Calculated properties

r²SCAN gives Co2RuIr2 (P-3m1) a logarithmic volume derivative of the magnetic moment of 0.70 and a bulk modulus (K) of 291 GPa.

r²SCAN predicts that Sr2AgCuO4 (P4/mmm, #123) (at T = 300 K) has a 3rd-order/2nd-order force ratio in percent for thermal displacements with classical statistics of 21, a four-phonon percentage of the total scattering rate of heat-carrying phonons of 9 and a percentage of lattice thermal conductivity from wave-like tunnelling of 6.

Experimentally, Fe2B2O5 (P-1) has a band gap of 3.6 eV (absorption edge from diffuse reflectance). G0W0 from HSE06 predicts that Fe2B2O5 (P-1, #2) (geometry optimized at the r²SCAN+U level) has a calculated Eg of 4.56 eV.

r²SCAN+rVV10 with HSE06 band edges predicts that P3m1 CuScS2(11-20) on Pm-3m BaSnO3(110) has a valence band offset Ev(CuScS2) − Ev(BaSnO3) of 2.66 eV and a conduction band offset Ec(CuScS2) − Ec(BaSnO3) of 1.92 eV.

SevenNet-l3i5 (machine-learned potential) gives BaSr3Au4Si4 (C2/m, #12) (remark: without LO-TO splitting) a top zone-centre optical mode of 294 cm-1.

r²SCAN+rVV10 shifted to the HSE06 gap gives Zn(BF4)2 (C2/m) a direct absorption onset at α = 1 μm⁻¹ of 9.57 eV, a calculated absorption onset relative to the band gap of 0.55 eV, a direct absorption onset at α = 10 μm⁻¹ of 10.21 eV, a direct optical absorption coefficient α at λ = 589 nm of 0.00 per μm and an ideal solar cell efficiency for a 0.5 μm thick absorber with direct absorption only of 0.0 %.

r²SCAN+rVV10 predicts that Pd2GeO6 (C2/m, #12) (at T = 600 K) has a 3rd-order/2nd-order force ratio in percent for thermal displacements with classical statistics of 17, a four-phonon percentage of the total scattering rate of heat-carrying phonons of 7 and a percentage of lattice thermal conductivity from wave-like tunnelling of 2.

r²SCAN+rVV10 gives CdAs2 (I4122, #98) an a-axis thermal pressure coefficient at 300 K of 1.1 MPa/K, a compressive thermal stress along b per unit temperature rise in a fixed cell at 300 K of 1.1 MPa/K and a temperature derivative of thermal pressure in the c direction at 300 K of 1.3 MPa/K.

PET-MAD-S 1.6 (machine-learned potential) predicts that Ag2CuSbS4 (I-42m, #121) has an E_form of -0.22 eV/atom.

r²SCAN+U gives BeCr2O4 (Pnma) (at 600 K) a median mean free path of heat-carrying phonons of 49 nm, a median heat-carrier speed of 5.0 km/s and a thermal-conductivity-weighted median phonon lifetime of 8.5 ps.

r²SCAN+rVV10 gives the (1-10) surface plane of CaAg2F6 (P-1, #2) (top layer F, then F, F and CaAg2) a surface energy σ of 0.37 J/m^2.

Experimentally, Na2Ti6O13 (C2/m) has a formation enthalpy of -6320 kJ/mol (powder, 298.15 K, hydrofluoric acid solution calorimetry). revTPSS predicts that Na2Ti6O13 (C2/m, #12) has an E_form of -2.92 eV/atom.

r²SCAN gives Y2Mg3Cu (R-3m, #166) a principal EFG component Vzz at the Cu site of 2.22 ×10²¹ V/m², an asymmetry parameter of the electric field gradient at Cu of 0.00, an absolute value of the nuclear quadrupole coupling constant of copper of 11.8 MHz and a highest Cu NQR frequency of 5.92 MHz.

r²SCAN gives Sc4SiSe3 (I4/mmm, #139) (uniaxial strain ∥ [100]: +2%, transverse dimensions constant) (remark: without LO-TO splitting) a top zone-centre optical mode of 366 cm-1.

r²SCAN gives Hf2TiN3 (I4/mmm, #139) an incompressibility of 276 GPa.

r²SCAN predicts that Zn4Se3S (R3m) has a volume of 21.9 Å³/atom.

PET-OMat-S (machine-learned potential) predicts that Ge_Si in wurtzite-derived BeSiN2 (1-in-8 replacement) has a substitution energy E_sub of 2.52 eV.

r²SCAN predicts that La2Sn (I4/mmm, #139) has a total magnetic moment per atom of 0.00 Bohr magnetons per atom.

r²SCAN gives ErNbN2 (Pnma, #62) an E_form of -1.66 eV/atom.

HSE predicts that Pt_Ga^{×} (4-fold site) in La2Pt4Ga3Al (P-4m2, #115) (cell size N_atoms = 30) has a DOS within ~0.4 eV of EF of 0.517 states/eV per atom.

r²SCAN gives La2Ir2Al (Cmce) a product of resistivity and electron mean free path along the least favourable axis of 21.7 ×10⁻¹⁶ Ω m².

r²SCAN + SOC predicts that Ga2SnSe4 (Cccm, #66) has a thermopower of the undoped material at 900 K assuming DOS-proportional scattering of 268 uV/K.

r²SCAN gives HfCu2 (I4/mmm, #139) a total DOS at the Fermi energy calculated with SOC of 0.48 per eV per atom and a cohesive energy per atom with spin-orbit coupling (SOC) of 4.73 eV/atom.

r²SCAN + SOC gives Rb3PaGe2O8 (P-3m1, #164) a spin-splitting energy ΔE (VB) of 0.00 meV, a linear-in-k valence-band spin-splitting parameter of 0.00 eV Å, a SOC-induced conduction-band spin splitting of 0.00 meV and a conduction-band spin-splitting constant α of 0.00 eV Å.

r²SCAN+rVV10 predicts that La3MgAlSe7 (P63) has a principal EFG component Vzz at the La site of -8.38 ×10²¹ V/m², an asymmetry parameter of the electric field gradient at La of 0.91, an absolute value of the nuclear quadrupole coupling constant of lanthanum of 41.8 MHz, a highest La NQR frequency of 8.15 MHz, a principal EFG component Vzz at the Mg site of -0.041 ×10²¹ V/m² and an asymmetry parameter of the electric field gradient at Mg of 0.00.

r²SCAN gives AgSbTe (C2/m, #12) a minimum optical phonon frequency ω_min at the Γ point (imaginary modes negative) of 12.14 cm-1.

r²SCAN with HSE06 band edges gives O_i in ordered inverse spinel Zn2TiO4 a zero-phonon transition energy for hole capture by the q = -1 defect of 2.65 eV, a relaxation energy for hole capture in charge state -1 of 1.83 eV, an Eem (radiative h⁺ capture, initial charge -1) of 0.82 eV and a full width at half maximum of the emission band at 300 K for hole capture at charge -1 of 0.76 eV.

HSE gives BeHg3Te3S (R3m, #160) (remark: doubtful: it includes the strain energy of another functional's geometry) an E_form of -0.31 eV/atom.

r²SCAN+rVV10 gives the (10-12) surface plane of HgAs2O6 (P-31m, #162) a surface IP of 7.62 eV.

r²SCAN gives Mo in dilute solid solution in α-WSi2 (remark: it replaces W) a heat of solution ΔH_sol at the solubility limit of 0.00 eV and a solute misfit volume of 0.0 Å³ per solute atom.

r²SCAN+U predicts that Na3V(SO4)3 (P-1) has a closest S–O contact distance of 1.45 Å, a closest V–O contact distance of 1.96 Å and a closest Na–O contact distance of 2.27 Å.

GGA-PBEsol gives BaLu2Se4 (Fd-3m, #227) a minimum optical phonon frequency ω_min at the Γ point (imaginary modes negative) of 39.96 cm-1, an average high-frequency dielectric constant of 6.028, a directionally averaged long-wavelength refractive index of 2.455 and a birefringence n∥ − n⊥ relative to the optic axis of 0.000.